Calculated properties

r2SCAN+rVV10 shifted to the HSE06 gap gives Au1 Fr1 O2 (Cmcm) a direct absorption onset at α = 1 μm⁻¹ of 3.90 eV, a calculated optical absorption onset relative to E_g of 0.62 eV, a direct absorption onset at α = 10 μm⁻¹ of 4.57 eV, an absorption coefficient at 589 nm from direct transitions of 0.00 per μm and a limiting efficiency of a 0.5-micrometre-thick solar cell based on the direct absorption spectrum of 0.3 %. r²SCAN gives hP16-WB3(0001) (top layer a half layer of W, then 3 B) an E_vac − E_F of 4.75 eV. r²SCAN predicts that Sc5ZrPt4 (P4/mmm) has a ħω_p of 5.19 eV, an rms Fermi velocity ⟨v_F²⟩^(1/2) of 5.60 ×10⁵ m/s, a figure of merit ρ_0λ of 11.2 ×10⁻¹⁶ Ω m², a min. plasma freq. of 3.00 eV, a largest intraband plasma frequency of 5.99 eV and a resistivity × MFP along the best axis of 8.79 ×10⁻¹⁶ Ω m². HSE06 + SOC predicts that holes in In2P2O7 (P21/c) (remark: The holes are so heavy that they may hop rather than move in bands, which the calculation assumes) has a Seebeck coefficient (1e+18 cm⁻³ doping, 300 K) of 698 uV/K, a Seebeck coefficient (1e+19 cm⁻³ doping, 300 K) of 499 uV/K, a Seebeck coefficient (1e+20 cm⁻³ doping, 300 K) of 303 uV/K and a Seebeck coefficient (1e+21 cm⁻³ doping, 300 K) of 121 uV/K. r2SCAN+rVV10 gives Ag1 At1 In2 Te3 (Cm) an average Ag Bader charge of 0.15 e, an average In Bader charge of 0.83 e, an average Te Bader charge of -0.50 e and an average At Bader charge of -0.31 e. r2SCAN+U gives Ba1 Co2 F8 Zn1 (P-1) a ⟨μ_spin(Co)⟩ including induced moments of 3 Bohr magnetons. r²SCAN predicts that Rh2Al (Cmcm) has a ratio of absorption cross-section to particle volume for a small sphere suspended in water at wavelengths of 400 to 700 nm of 16 μm²/μm³ and a ratio of absorption cross-section to particle volume for a small sphere suspended in water at wavelengths of 700 to 1350 nm of 3.4 μm²/μm³. r2SCAN+rVV10 predicts that Bi1 Mg1 (C2/m) has an imaginary part of the dielectric constant due to interband transitions at 3 eV of 25 and an imaginary part of the dielectric constant due to interband transitions at 5 eV of 6.3. r²SCAN gives LaAs2P (Pm) (at 300 K) a 3rd-order/2nd-order force ratio in percent for thermal displacements with classical statistics of 18, a four-phonon scattering as a percentage of all scattering of heat-carrying phonons of 6 and a Wigner coherence term as a percentage of total κ_L of 1. GGA-PBEsol gives C1 Nb1 Ta1 (P3m1) a net magnetic moment μ of 0.00 Bohr magnetons per atom. r2SCAN+rVV10 predicts that La2 Na3 Pu1 S6 (C2/m) has a m_e* along b of 10 m_e and a m_e* (4° from [10−1]) of 34 m_e. HSE gives BiSiTe3 (R-3) a calculated electronic band gap of 1.24 eV. As measured, it has a band gap of 0.25 eV (infrared absorption edge). r²SCAN gives Heusler LiNi2Sn a Ni 3d partial density of states at the Fermi level per eV per Ni atom of 0.77, a Sn 5s partial density of states at the Fermi level per eV per Sn atom of 0.050 and a Sn 5p partial density of states at the Fermi level per eV per Sn atom of 0.45. HSE predicts that Co3 Fe1 N1 (Pm-3m) (+2.4% [110] uniaxial strain) has a calculated electronic band gap of 0.00 eV. r²SCAN gives ZrRhIrAl (F-43m) a reflectivity for light of wavelength 450 nm of 37 %, a reflectivity for light of wavelength 550 nm of 41 %, a reflectivity for light of wavelength 633 nm of 51 % and a reflectivity for light of wavelength 650 nm of 51 %. r²SCAN predicts that Ca3La (P4/nmm) (remark: metallic, and in good metals electrons carry most of the heat) has a B/G ratio of 1.71, a longitudinal wave speed c_L of 3.63 km s⁻¹, a shear sound velocity of 2.08 km s⁻¹, a mean sound velocity v_m of 2.31 km s⁻¹, a Debye characteristic temperature of 198 K and a minimal lattice thermal conductivity (k_min) of 0.36 W m-1 K-1. r²SCAN gives Ga1 Mn1 Rh2 (Fm-3m) a modulus of rigidity of 83.6 GPa, an E-modulus of 220 GPa, a Poisson ratio (ν) of 0.32, a density of 10 g/cm³, a bulk modulus −V(∂P/∂V) of 199 GPa and a universal anisotropy index A^U of 0.83. r²SCAN predicts that YPdCu (C2/m) has an imaginary part of the dielectric constant due to interband transitions at 0.5 eV of 53, an imaginary part of the dielectric constant due to interband transitions at 0.75 eV of 41, an imaginary part of the dielectric constant due to interband transitions at 1 eV of 31, an imaginary part of the dielectric constant due to interband transitions at 1.25 eV of 26, an imaginary part of the dielectric constant due to interband transitions at 1.5 eV of 20 and an imaginary part of the dielectric constant due to interband transitions at 2 eV of 15. r²SCAN gives Fe1 Ni1 Si1(112) (Pnma) an E_vac − E_F of 4.76 eV. MACE-MPA-0 (machine-learned potential) predicts that VTiSi (I4/mmm) has a C44 of 89.82 GPa and a Voigt-Reuss-Hill Poisson ratio ν_VRH of 0.290. r²SCAN gives C2 N2 S2 Sr1(001) (C2/c) (top layer N, then C, from the bulk band edges) a surface ionization energy of 7.10 eV. r2SCAN+rVV10 with HSE06 band edges predicts that La2SiO5(010) contacted by MoGe2(100) (remark: this method failed a lab check: a barrier's change between two metals on one substrate) has an electron Schottky barrier of 2.86 eV and a hole Schottky barrier of 3.38 eV. r²SCAN predicts that Rh12 Sc1 Ti3 (P4/mmm) has an elastic tensor component C11 of 347 GPa, an elastic tensor component C12 of 184 GPa, an elastic tensor component C13 of 182 GPa, an elastic tensor component C33 of 345 GPa, an elastic tensor component C44 of 160 GPa and an elastic tensor component C66 of 166 GPa. r²SCAN predicts that Ca1 La1 Y2 (R-3m) has an imaginary part of the dielectric constant due to interband transitions at 0.5 eV of 78, an imaginary part of the dielectric constant due to interband transitions at 0.75 eV of 59, an imaginary part of the dielectric constant due to interband transitions at 1 eV of 38, an imaginary part of the dielectric constant due to interband transitions at 1.25 eV of 28, an imaginary part of the dielectric constant due to interband transitions at 1.5 eV of 24 and an imaginary part of the dielectric constant due to interband transitions at 2 eV of 15. r²SCAN gives C1 Si1 Ta2 (P6_3/mmc) (elements: metals) a lowest antisite pair formation energy of 4.90 eV. r2SCAN+rVV10 gives ScSb(100) deposited on Cu(100), coincidence cell 3 a separation work of 1.90 J/m², a shortest nearest-neighbor distance across the interface of 2.54 Å and a work function difference (ScSb minus Cu) of -0.259 eV. r²SCAN predicts that Bi1 N1 Ti3 (Cmcm) (remark: metallic, and in good metals electrons carry most of the heat) has a B/G ratio of 2.15, a longitudinal wave speed c_L of 5.03 km s⁻¹, a shear sound velocity of 2.70 km s⁻¹, a mean sound velocity v_m of 3.01 km s⁻¹, a Debye characteristic temperature of 356 K and a minimal lattice thermal conductivity (k_min) of 0.91 W m-1 K-1. r2SCAN shifted to the HSE06 gap predicts that CeHf3O8 (P-1) has a direct absorption onset at α = 1 μm⁻¹ of 4.01 eV, a calculated optical absorption onset relative to E_g of 0.08 eV, a direct absorption onset at α = 10 μm⁻¹ of 4.19 eV, an absorption coefficient at 589 nm from direct transitions of 0.00 per μm and a limiting efficiency of a 0.5-micrometre-thick solar cell based on the direct absorption spectrum of 0.0 %. HSE predicts that BaNb2O6 (Pbcn) has a calculated direct band gap of 5.05 eV, a calculated SOC-corrected band gap of 5.05 eV, a density of 5.24 g/cm³ and an E_compound − E_competing phases of 36 meV per atom. As measured, BaNb2O6 (phase not stated) has a density of 5.44 g/cm³. As measured, BaNb2O6 (C2221) has a band gap of 3.77 eV (powder, diffuse reflectance). r2SCAN + SOC gives electrons in Rb2KInF6 (P21/c) a Seebeck coefficient (1e+18 cm⁻³ doping, 900 K) of -566 uV/K, a Seebeck coefficient (1e+19 cm⁻³ doping, 900 K) of -369 uV/K and a Seebeck coefficient (1e+20 cm⁻³ doping, 900 K) of -183 uV/K. r²SCAN gives FeNi3Pt12 (P4/mmm) a product of resistivity and electron mean free path along the least favourable axis of 9.31 ×10⁻¹⁶ Ω m² and a transport spin polarization P_t of 30 %. r²SCAN gives Hf1 Li3 Mn2 Se6 (C2/m) a Mn 3d partial density of states at the Fermi level per eV per Mn atom of 0.46, a Hf 5d partial density of states at the Fermi level per eV per Hf atom of 0.11 and a Se 4p partial density of states at the Fermi level per eV per Se atom of 0.49.